Compound  Symmetry  Theory  Result
EuAlTeO6  P312  the Hubbard-I limit (on PBEsol, with multiplets scaled to measurement)  f-ion oxidation state (Hubbard-I) 3; Hubbard-I charge-transfer energy ΔCT (filled bands → f shell) 3.3 eV
UAsS  P4/nmm  the Hubbard-I limit (on PBEsol, with multiplets scaled as the lanthanides' are)  f-ion oxidation state (Hubbard-I) 3; Hubbard-I charge-transfer energy ΔCT (filled bands → f shell) 5.2 eV
UNBr  P4/nmm  the Hubbard-I limit (on PBEsol, with multiplets scaled as the lanthanides' are)  f-ion oxidation state (Hubbard-I) 4; Hubbard-I charge-transfer energy ΔCT (filled bands → f shell) 1.9 eV
YbCu2Ge2  I4/mmm  the Hubbard-I limit (on PBEsol, with multiplets scaled to measurement)  f-ion oxidation state (Hubbard-I) 3; Hubbard-I charge-transfer energy ΔCT (filled bands → f shell) 0.1 eV
U3P3S  C2  the Hubbard-I limit (on PBEsol, with multiplets scaled as the lanthanides' are)  f-ion oxidation state (Hubbard-I) 4; Hubbard-I charge-transfer energy ΔCT (filled bands → f shell) 0.6 eV
YbAg4  I4/m  the Hubbard-I limit (on PBEsol, with multiplets scaled to measurement)  f-ion oxidation state (Hubbard-I) 2